trigonal LaGa(PO$_{4}$)$_{2}$ in P$\bar{3}$, trigonal by DFT (r2SCAN) -> shear modulus 58.5 GPa, Young's modulus 139 GPa, Poisson ratio 0.19, density 4.67 g/cm³, hydrostatic bulk modulus 69.7 GPa, universal anisotropy index 0.47
rhombohedral Rh$_{3}$Ga$_{2}$Al$_{2}$ in R$\bar{3}$m, rhombohedral by DFT (r2SCAN) -> nearest neighbours (Rh–Al) 2.52 Å, nearest neighbours (Rh–Ga) 2.52 Å
Pd2ErSi2 in No. 139 by DFT (r2SCAN) -> reflectance (450 nm) 43 %, reflectance (550 nm) 52 %, reflectance (633 nm) 59 %, reflectance (650 nm) 59 %
tetragonal Hf$_{4}$RuZn$_{3}$ in P4/mmm, tetragonal by DFT (r2SCAN) -> states at Fermi level with spin-orbit coupling 0.26 per eV per atom, cohesive energy with spin-orbit coupling 4.71 eV/atom
amorphous Y64Lu36 oxide by DFT (r2SCAN) (remark: a learned potential made the glass) -> static dielectric constant 17.387
monoclinic Ba$_{6}$As$_{2}$NBr$_{3}$ in C2/m, monoclinic by r2SCAN+rVV10 -> formation energy -1.7 eV per atom
YIrB in P-6m2 by DFT (r2SCAN) -> wavelength (dip in reflectance) 480 nm, reflectance (dip in reflectance) 38 %
Rb4AgCu3F12 in I4/mmm by r2SCAN+U -> energy above hull 10 meV/atom, density 4.94 g/cm³
orthorhombic Au$_{2}$SnBi in Pmmn, orthorhombic by r2SCAN+rVV10 -> unscreened plasma energy of free electrons 6.50 eV, least unscreened plasma energy over polarisations 6.33 eV, lowest plasmon 11.40 eV, plasmonic quality −ε1/ε2 at 633 nm 1.0, sunlight absorbed by an opaque piece 24 %, daylight through a 10 nm film 23 %
KSnSb in P63mc, at 600 K by r2SCAN+rVV10 -> frequency below which heat is carried (50%) 34 cm-1, frequency below which heat is carried (90%) 60 cm-1
La3AsO3 in R-3 by DFT (r2SCAN) -> electrons per atom (filled shells, As 4p) 3.9, band centre from the valence band top (filled shells, As 4p) -0.81 eV, electrons per atom (filled shells, O 2p) 4.7, band centre from the valence band top (filled shells, O 2p) -3.63 eV
rhombohedral CsLi$_{2}$CeBr$_{6}$ in R$\bar{3}$, rhombohedral by r2SCAN+U -> mean Bader basin volume (Cs) 39.4 Å³, mean Bader basin volume (Li) 4.1 Å³, mean Bader basin volume (Ce) 20.9 Å³, mean Bader basin volume (Br) 41.5 Å³
tetragonal Sc$_{2}$Rh$_{5}$GaB$_{2}$(110) slab in P4/mbm, tetragonal, ScRh$_{2}$-terminated, with B beneath by DFT (r2SCAN) -> work function 4.3 eV
BaMnSi2S6 in C2/c, at 600 K by DFT (r2SCAN) -> frequency below which heat is carried in 100 nm grains (50%) 51 cm-1, frequency below which heat is carried in 100 nm grains (90%) 421 cm-1
orthorhombic C$_{14}$H$_{10}$N$_{6}$S$_{4}$Zn in P2$_{1}$2$_{1}$2, orthorhombic by r2SCAN+rVV10 -> electrons per atom (filled shells, Zn 3d) 9.9, band centre from the valence band top (filled shells, Zn 3d) -5.02 eV, electrons per atom (filled shells, C 2p) 2.4, band centre from the valence band top (filled shells, C 2p) -5.17 eV, electrons per atom (filled shells, N 2p) 3.6, band centre from the valence band top (filled shells, N 2p) -4.47 eV
orthorhombic CuAuIn$_{2}$S$_{4}$ in Fmm2, orthorhombic by DFT (r2SCAN) -> electronic permittivity 7.58, ionic permittivity 4.06, refractive index 2.75, birefringence 0.262, reflectance below the gap 0.218, electronic polarisability 29.9 Å³ per formula unit
orthorhombic Sc$_{3}$P$_{2}$S in Immm, orthorhombic by DFT (r2SCAN) -> volume 18 Å³ per atom
orthorhombic K$_{2}$PdO$_{2}$ in Immm, orthorhombic by hybrid DFT (HSE06) -> theoretical band gap 3.3 eV
InGa2AlP4 in I-4 by DFT (PBEsol) -> bulk modulus 80 GPa
tetragonal LaTiO in P4/nmm, tetragonal by rVV10 -> lowest optical phonon at the zone centre (negative if imaginary) 83.81 cm⁻¹
orthorhombic Ni$_{3}$Sn$_{2}$Bi in Cmcm, orthorhombic by hybrid DFT (HSE06) (remark: doubtful: it includes the strain energy of another functional's geometry) -> formation energy -0.2 eV per atom
alpha-NbPd$_{3}$ by DFT (r2SCAN) -> mean Bader basin volume (Nb) 12.9 Å³, mean Bader basin volume (Pd) 16.1 Å³
PdKCsGe2 in #187, +1% (10-10) biaxial strain by B3LYP -> lowest optical phonon at the zone centre (negative if imaginary) 18.13 cm⁻¹
rock-salt indium monoselenide, biaxially strained by +2.25% in the (001) plane, cell otherwise fixed by hybrid DFT (HSE06) -> density of states within about 0.2 eV of the Fermi level 0.445 states/eV per atom, mean Fermi velocity 8.964 10⁵ m/s, energy relative to the unstrained cell 8.353 meV/atom, mean in-plane stress, positive in tension 2.196 GPa
TiAl3-type VPd$_{3}$, biaxially strained by +2% in the (001) plane, cell otherwise fixed by MACE-MPA-0 (machine-learned potential) (remark: without LO-TO splitting) -> highest zone-center phonon frequency 173 cm⁻¹
monoclinic lithium iridate (Li$_{2}$IrO$_{3}$) in P2$_{1}$/m, monoclinic, (001) surface, slab: large by the study of adsorption in HSE06+D4 (starting from r2SCAN's structures) -> adsorption energy of CO by HSE06+D4 -1.08 eV
orthorhombic La$_{5}$Pb$_{2}$Sn$_{2}$ in Cmce, orthorhombic by r2SCAN+rVV10 -> shear modulus 20 GPa, Young's modulus 54 GPa
C12H8Br2N2O2Ru in Pc by r2SCAN+rVV10 -> formation energy -0.2 eV per atom
MnCo3 in P4/mmm, (100) surface by DFT (r2SCAN) -> surface energy 2.5 J/m²
urea (CH4N2O) in P-421m, at 6 GPa by QSGW -> theoretical band gap 8.9 eV [observed: CH4N2O (P-421m) at ambient pressure: optical gap = 6.18 eV (optical data)]
AuCoS2 in P63/mmc by hybrid DFT (HSE06) -> theoretical smallest direct gap 2.320 eV
tetragonal YPt$_{8}$ in I4/mmm, tetragonal by DFT (r2SCAN) -> states at the Fermi level 1.07 per eV per atom